compound	symmetry	case	theory	remark	result	measured
monoclinic HfTi2Ni3PdAs4	Pm	-	HSE06 + spin-orbit coupling	-	intrinsic thermopower along the third most conductive direction at room temperature -5 μV/K; intrinsic thermopower along the third most conductive direction at 600 K -24 μV/K; intrinsic thermopower along the third most conductive direction at 900 K -43 μV/K	-
tetragonal Mg2TiIr5B2(210) surface	P4/mbm	top layer Mg, then TiIr3	r²SCAN	-	WF 3.9 eV	-
orthorhombic In2Te	Cmcm	(100) biaxial strain, ε = -2%	HISS+SOC	-	V/N 30 A^3/atom	-
monoclinic V2Ni2Rh	C2/m	-	r²SCAN	-	Drude plasma energy ħΩ_p 2.90 eV; root-mean-square Fermi velocity 2.30 ×10⁵ m/s; ρ_0λ product 15.0 ×10⁻¹⁶ Ω m²; minimum plasma energy ħω_p 2.23 eV; maximum plasma frequency 3.39 eV; ρλ product along the best axis 11.7 ×10⁻¹⁶ Ω m²	-
cubic In2O3	-	F interstitial (F_i)	HSE	F_i(+1) can rearrange into a lower defect; F_i can rearrange into a lower defect	μ_spin(q = +1) 2 μB	-
monoclinic Au4Ag3In2(001) surface	C2/m	t_film = 8.4 Å	r2SCAN+SOC	-	N(E) within ~0.2 eV of E_F 0.371 states/eV per atom	-
tetragonal Pd2RhSn	P4/mmm	-	r²SCAN	-	bulk modulus B 184 GPa	-
monoclinic Fr2Hg3Te2	C2/m	-	r2SCAN+rVV10	-	E above hull 55 meV per atom; crystallographic density D_x 7.73 g/cm^3; ΔE_f with SOC -0.579 eV atom⁻¹	-
Na3MnAs2	Ibam	-	r²SCAN	-	single-crystal elastic constant C44 13.6 GPa; single-crystal elastic constant C55 17.1 GPa; single-crystal elastic constant C66 16.0 GPa	-
Lu2ReB6	Pbam	-	r²SCAN	-	electronic density of states N(E_F) with SO coupling 0.17 per eV per atom	-
AgPN2	I-42d	-	BLYP	-	V/N 12 A^3/atom	-
orthorhombic CaAu4Si	Cmcm	-	r²SCAN	-	Ca 3d PDOS at E_F (states/eV/Ca atom) 0.35; Au 5d PDOS at E_F (states/eV/Au atom) 0.10; Si 3p PDOS at E_F (states/eV/Si atom) 0.58	-
orthorhombic SiGe	Pmm2	-	GGA-PBEsol	without LO-TO splitting	highest Γ-point phonon frequency 469 1/cm	Si0.5Ge0.5 (diamond-type random alloy, Fd-3m): highest zone-centre phonon 490 cm⁻¹ (film, 300 K, Raman scattering)
TiTaNb2W4	C2/m	-	PET-OMat-S (machine-learned potential)	-	bulk modulus B 219 GPa	-
tetragonal AgCu2TaSe4	P-42m	W dopant on a Ta site (W_Ta), optimal growth conditions for forming the defect	r2SCAN+rVV10 with HSE06 band edges	-	defect formation energy at mid-gap 1.37 eV	-
C10H8N2S2	P21/c	at 6 GPa	PBEsol+D3(BJ)	-	computed energy band gap 2.2 eV	-
hexagonal SrCo2Al9	P6/mmm	-	GGA-PBEsol	-	resistivity ρ at 300 K 13 μΩ·cm	-
triclinic Lu3NbO7	P-1	-	r²SCAN	-	m_e* 2.40 mₑ	-
tetragonal YSc2AuC	P4/mmm	-	r²SCAN	-	average interband ε₂ between 800 and 2500 nm 17	-
Ag2TeSeS2	Cc	-	HSE	-	computed minimum direct band gap 1.89 eV; computed electronic band gap E_g with SOC included 1.80 eV; computed minimum direct band gap with spin-orbit coupling 1.86 eV	-
Ru2RhAl3	P-3m1	(10-10) surface, 18.2 Å film	HSE	doubtful: it includes the strain energy of another functional's geometry	surface energy σ 2.9 J m⁻²	-
orthorhombic BaAlGaSe4	Ama2	uniaxially strained by -1.5% along [001]	DD-RSH-CAM	-	computed lowest direct bandgap 4.104 eV	-
orthorhombic MgZn3O4	Pmn21	Al dopant on a Mg site (Al_Mg), optimal growth conditions for forming the defect	r2SCAN with HSE06 band edges	-	defect formation energy at mid-gap -1.10 eV	-
monoclinic Cu2TiO3	C2/m	-	r2SCANh	-	V/N 11 A^3/atom	-
CoPd	Pmma	-1.5% biaxial strain in the (001) plane	MS2	-	N(E) within ~0.2 eV of E_F 0.617 states/eV per atom; average Fermi velocity 4.178 10⁵ m/s; electron spin polarization in an energy window around E_F -56.30 %; maximum site-projected spin moment 2.015 μB	unstrained CoPd (phase not stated): ordered moment 2 μB (for Co, neutron diffraction)
trigonal MgBr2(0001)/orthorhombic BaTiO3(100) heterostructure	-	-	r2SCAN+rVV10 with HSE06 band edges	-	barrier height for holes going from the film to the substrate -0.62 eV; barrier height for electrons going from the substrate to the film 1.33 eV	-
trigonal Pd7Cu4Ga	P-3m1	-	r²SCAN	-	N(E_F) 0.37 per eV per atom	-
tetragonal Cs2ZnSnTe4(100) surface	I-42m	t_film = 9.0 Å	HSE	-	computed lowest direct bandgap 2.209 eV	-
trigonal SnZn3Se3Te	P3m1	-	r²SCAN	-	directionally averaged hole effective mass (harmonic mean) 0.272 mₑ	-
monoclinic BaSnSiS4	P21/m	-	r2SCAN+rVV10	-	effective hole mass along a direction 6° from the a axis 0.47 mₑ; m_h* along b 3.4 mₑ; m_h at 6° to the (001) plane normal 3.8 mₑ	-
trigonal Cu2GeS3	P31m	-	r²SCAN	-	single-crystal elastic constant C11 98.0 GPa; single-crystal elastic constant C12 67.8 GPa; single-crystal elastic constant C13 46.6 GPa; single-crystal elastic constant C33 161 GPa; single-crystal elastic constant C44 20.0 GPa; single-crystal elastic constant C15 8.8 GPa	-
orthorhombic Bi2S2BrCl	Pmm2	-	r2SCAN+rVV10	-	NN Bi–Cl separation 2.77 Å; NN Bi–S separation 2.79 Å; NN Bi–Br separation 2.90 Å	-